[r²SCAN+rVV10] SnGeTe2 in No. 6: theoretical density = 6.15 g cm⁻³, energy above the lowest-energy combination of other phases = 34 meV/atom, atomization energy per atom = 3.28 eV/atom
[r²SCAN+rVV10] Sn2P2Se6 (tin hexaselenohypodiphosphate) in No. 14: volume per atom = 25.8 Å^3/atom; vs measured: volume 25.25 Å³/atom (diffraction)
[r²SCAN+SOC] MgS (magnesium sulphide) in No. 160, electrons as charge carriers: Seebeck coefficient α for a doping density of 1e+18/cm³ at 900 K = -495 uV/K, Seebeck coefficient α for a doping density of 1e+19/cm³ at 900 K = -302 uV/K, Seebeck coefficient α for a doping density of 1e+20/cm³ at 900 K = -152 uV/K
[HISS] Mg2V2O7 in C2/m, (110) surface, 5.0 Å film: calculated energy band gap = 5.32 eV
[r²SCAN with HSE06 band edges] Sn3GeO8 in No. 71, germanium vacancy, at the allowed chemical potentials that minimize its formation energy (remark: further charges may be stable): formation energy at the VBM for charge state +3 = 7.58 eV, formation energy at the VBM for charge state +2 = 6.82 eV, formation energy at the VBM for charge state +1 = 7.36 eV, formation energy at the VBM for charge state 0 = 8.61 eV, formation energy at the VBM for charge state -1 = 10.63 eV
[r²SCAN+rVV10 with HSE06 band edges] P-31c Ti6O(10-10) contact on Fm-3m K2S(111), coincidence cell 2 (remark: this method failed a lab check: a barrier's change between two metals on one substrate): Schottky barrier to the conduction band = -0.154 eV, Schottky barrier to the valence band = 3.51 eV
[r²SCAN+rVV10] SnZnTlBr5 in No. 15, Mössbauer hyperfine parameters of 119Sn: Sn IS vs. CaSnO3 or SnO2 = 4.23 mm/s, Sn quadrupole splitting = 0.75 mm/s, Vzz at the Sn nucleus = -8.99 ×10²¹ V/m², asymmetry parameter η of the Sn EFG tensor = 0.14
[r²SCAN+rVV10] ThAgLiTe3 in No. 63: Vzz at the Li nucleus = 0.064 ×10²¹ V/m², asymmetry parameter η of the Li EFG tensor = 0.22, magnitude of e²qQ/h at the Li site = 0.062 MHz, highest ν_NQR(Li) = 0.031 MHz, Vzz at the Ag nucleus = -0.37 ×10²¹ V/m², asymmetry parameter η of the Ag EFG tensor = 0.73